MnMoTeO6 in P21212 was studied in r2SCAN+U+rVV10, where its quadrupole coupling size (Mo) equals 4.74 MHz, its highest NQR line (Mo) equals 1.32 MHz, its field gradient Vzz (Te) equals -50.7 ×10²¹ V/m² and its field gradient's asymmetry (Te) equals 0.66.
Within r2SCAN+rVV10 with HSE06 band edges, a missing Ga atom in beta-gallium monosulfide (under the most favorable growth conditions for the defect) is found to have a formation energy with Fermi level in mid gap of 2.09 eV.
Within r²SCAN, orthorhombic SrIrO3 is found to have a shear modulus of 65 GPa.
Within r²SCAN, orthorhombic MnCo2 in Cmmm is found to have a resistivity times mean free path along worst axis of 20.7 ×10⁻¹⁶ Ω m² and a spin polarisation of current of 84 %.
Within r2SCAN+rVV10, C21H30CuF6Sb in R3 is found to have a quadrupole coupling size (Sb) of 5.74 MHz and a highest NQR line (Sb) of 1.72 MHz.
Within HSE, rhombohedral FeTeBr in R3m (remark: not the ground state) is found to have a computed band gap of 0.64 eV.
A Li substitutional on Mg in rhombohedral magnesium thioaluminate (MgAl2S4) in R-3m was studied in DD-RSH-CAM, where its transition level above valence band (+1/0) equals 0.19 eV, its transition level below conduction band (+1/0) equals 3.55 eV, its transition level above valence band (0/-1) equals 0.87 eV and its transition level below conduction band (0/-1) equals 2.88 eV.
Within r²SCAN, zavaritskite (bismuthyl fluoride) in P4/nmm is found to have a computed least direct gap with spin-orbit coupling of 3.30 eV. As measured, it has a band gap of 3.93 eV (powder, diffuse reflectance).